Calculated properties

* C17H13BrN4O2 [P-1, triclinic]: r²SCAN + SOC r2SCAN gap with the coupling 2.70 eV
* La2NHTe [I-4m2]: r²SCAN + SOC r2SCAN gap with the coupling 0.88 eV
* K3I2Br [Immm, orthorhombic]: r²SCAN + SOC r2SCAN gap with the coupling 4.36 eV
* CsRbAu2ZrTe4 [P2, monoclinic]: r²SCAN + SOC r2SCAN gap with the coupling 1.48 eV
* Cs2PbZnCl6 [Fm-3m, cubic]: r²SCAN + SOC r2SCAN gap with the coupling 2.72 eV
* KNaCdO2 [C2/c]: r²SCAN + SOC r2SCAN gap with the coupling 1.63 eV
* C16H12BrNO [P-1, triclinic]: r²SCAN + SOC r2SCAN gap with the coupling 2.94 eV
* zircon-type PbThV2O8 [I-4m2, tetragonal]: r²SCAN + SOC r2SCAN gap with the coupling 2.49 eV
* Cu2HgGeSe2S2 [C2, monoclinic]: r²SCAN + SOC r2SCAN gap with the coupling 0.05 eV
* CsRbTiSe2S [C2/m]: r²SCAN + SOC r2SCAN gap with the coupling 1.53 eV
* Ag2PbGeS4 [Ama2, orthorhombic]: r²SCAN + SOC r2SCAN gap with the coupling 1.30 eV; vs lab value: band gap = 1.82 eV (absorption onset)
* SrTi(AsO4)2 [C2/m]: r²SCAN + SOC r2SCAN gap with the coupling 2.85 eV